Compound  Symmetry  Case  Method  Remark  Result  expt.
Ba6ZnIn5  Cmmm  -  r2SCAN  -  occupation n_5p per Ba atom 6.0; occupied Ba 5p band center relative to the Fermi level -14.07 eV; occupation n_3d per Zn atom 10; occupied Zn 3d band center relative to the Fermi level -7.29 eV; occupation n_5s per In atom 1.7; occupied In 5s band center relative to the Fermi level -4.99 eV  -
Cu57Ta37Zr6 glass  -  -  r2SCAN  a learned potential made the glass; the alloy has partly unmixed  isochoric specific heat capacity from harmonic phonons at 500 K 0.226 kJ/(kg K); isochoric specific heat capacity from harmonic phonons at 600 K 0.227 kJ/(kg K)  -
Mg2Co3Ge  P6_3/mmc  -  r2SCAN  -  first-neighbor distance r(Co–Co) 2.36 Å; Co–Ge nearest-neighbor distance 2.47 Å; Mg–Co nearest-neighbor distance 2.85 Å  -
AuGe5Se4  I4/mmm  -  r2SCAN  -  reflectivity at 450 nm 68 %; reflectivity at 550 nm 73 %; reflectivity at 633 nm 70 %; reflectivity at 650 nm 69 %  -
Hf3AuC  Pm-3m  -  r2SCAN  -  occupation n_5d per Hf atom 3.0; occupied Hf 5d band center relative to the Fermi level -2.72 eV; occupation n_5d per Au atom 9.4; occupied Au 5d band center relative to the Fermi level -4.97 eV; occupation n_2p per C atom 3.4; occupied C 2p band center relative to the Fermi level -3.92 eV  -
TlPuHF6  P1  -  HSE06  -  theoretical band gap 3.06 eV  -
LaZr3F15  R3m  -  r2SCAN  -  maximum phonon wavenumber 680 1/cm; frequency of the highest longitudinal optical (LO) mode at the Γ point 659 1/cm  -
Mg2Cr3TiS8  R-3m  -  r2SCAN  -  m_e* (∥ ab) 1.9 m_0; m_e* along c 1.2 m_0  -
TlCeF6  Fm-3m  -  r2SCAN  -  hull distance 157 meV per atom; E_coh 4.52 eV/atom; crystal density 4.15 g/cm3; formation enthalpy with spin-orbit coupling -3.088 eV/atom  -
CaRu2Ge2B  P4/mmm  -  r2SCAN  -  Ru–B nearest-neighbor distance 2.07 Å; first-neighbor distance r(Ge–Ge) 2.49 Å; Ca–B nearest-neighbor distance 2.75 Å  -
barium metatitanate  Amm2  +1.12% shear, axes [100] and [001]  r2SCAN  without LO-TO splitting  highest Γ-point phonon frequency 549 1/cm  unstrained BaTiO3 (Amm2): highest zone-centre phonon = 532 cm⁻¹ (Raman scattering)
Ti2Nb3Zn2  C2/m  -  r2SCAN  -  elastic constant C44 46.3 GPa; elastic constant C55 49.9 GPa; elastic constant C66 41.3 GPa; elastic constant C15 -10.3 GPa; elastic constant C25 7.7 GPa; elastic constant C35 -1.3 GPa  -
Sc6Pd7Al17  Fm-3m  -  r2SCAN  -  theoretical band gap 0.00 eV  -
HgInSCl  R3m  -  r2SCAN+rVV10 shifted to the HSE06 gap  -  theoretical onset–gap separation (E_onset − E_gap) 0.41 eV; direct absorption edge (α = 10 μm⁻¹) 2.35 eV; α_direct at λ = 589 nm 4.6 per μm; ideal solar cell efficiency η (thickness L = 0.5 μm, direct absorption) 17.7 %  -
Sr2PdH6  I4/mmm  -  r2SCAN  -  V_zz at the Sr nucleus -0.35 ×10²¹ V/m²; Sr-site field-gradient asymmetry parameter 0.00; size of the Sr NMR quadrupolar coupling C_Q 2.56 MHz; highest NQR transition frequency for Sr 0.427 MHz; V_zz at the Pd nucleus -9.84 ×10²¹ V/m²; Pd-site field-gradient asymmetry parameter 0.00  -
ordered Cd0.25Zn0.75Se  P-4m2  zinc-site vacancy, Wyckoff position 2f (0.5, 0.5, 0.26)  r2SCAN+rVV10 with HSE06 band edges  further charges may be stable  number of unpaired electrons (q = +2) 0.00; number of unpaired electrons (q = -1) 1; number of unpaired electrons (q = -2) 0.00  -
NaCaMn2(HPO4)2(PO4)  C2/c  (1 1 0) slab, top layer O, then NaMnO, from the bulk band edges  r2SCAN+U  -  surface ionization potential 5.16 eV  -
SrCrF4  I4/mcm  -  r2SCAN+SOC  -  local orbital moment on Cr for spin quantisation along the a axis -0.022 μ_B  -
R-3m KNdS2(0001) on R-3m CaCN2(01-12)  -  -  r2SCAN+rVV10 with HSE06 band edges  4f levels left out  valence band offset of KNdS2 with respect to CaCN2 2.04 eV; conduction band offset of KNdS2 with respect to CaCN2 0.258 eV  -
Zn3ScAlO6  R3m  -  r2SCAN  -  V_zz at the Sc nucleus 3.69 ×10²¹ V/m²; Sc-site field-gradient asymmetry parameter 0.00; size of the Sc NMR quadrupolar coupling C_Q 19.6 MHz; highest NQR transition frequency for Sc 4.21 MHz; V_zz at the Al nucleus -2.04 ×10²¹ V/m²; Al-site field-gradient asymmetry parameter 0.00  -
BiIrS2  P3m1  -  r2SCAN+rVV10  -  N(E_F) including spin-orbit coupling 0.19 per eV per atom  -
SrMgAu4Al2  R-3m  -  r2SCAN  -  lightness (L*) 87; a* 4; b* (CIELAB color) 5; colour coordinate C* (CIELAB) 6  -
V2Se3  P-31c  in the unit cell of Cr2Se3  PBEsol+DMFT  -  maximum PM-phase persistent d-shell moment 2.103 μ_B; instantaneous d-shell moment (maximum over sites) 2.516 μ_B  -
Y4Cu3In  Pmm2  -  r2SCAN  metallic, and in good metals electrons carry most of the heat  bulk/shear modulus ratio 3.51; P-wave velocity V_P 3.97 km/s; shear wave velocity 1.81 km/s; Debye-averaged speed of sound 2.04 km/s; Debye temperature 213 K; glass limit of κ_lat 0.52 W/m·K  -